Reported measurements

Researchers measured ZrO2 (fluorite, Fm-3m, Z = 4, 298 K) and found that its volume of the unit cell is 131.9 Å³, or 10.99 Å³ per atom.
When MnC6S2NO5F6 (Pnma, 84 atoms per cell, diffraction) is measured, the volume of the unit cell is 1284 Å³, or 15.29 Å³ per atom.
Researchers measured KMgPH12O10 (Pmn21, 50 atoms per cell, diffraction) and found that its volume of the unit cell is 473.4 Å³, or 9.47 Å³ per atom.
When Rb5GeP3 (Pnma, 36 atoms per cell, diffraction) is measured, the volume of the unit cell is 1189 Å³, or 33.04 Å³ per atom.
When TbCuAl (ZrNiAl type, P-62m, Z = 3) is measured, the volume of the unit cell is 173.6 Å³, or 19.29 Å³ per atom.
Researchers measured NbN (δ', anti-NiAs type, P63/mmc, 4 atoms per cell) and found that its volume of the unit cell is 42.29 Å³, or 10.57 Å³ per atom.
When Nd2SeO2 (P-3m1, 5 atoms per cell, diffraction) is measured, the volume of the unit cell is 95.58 Å³, or 19.12 Å³ per atom.
When CsB6H6 (Fm-3, Z = 8, diffraction) is measured, the volume of the unit cell is 1436 Å³, or 13.80 Å³ per atom.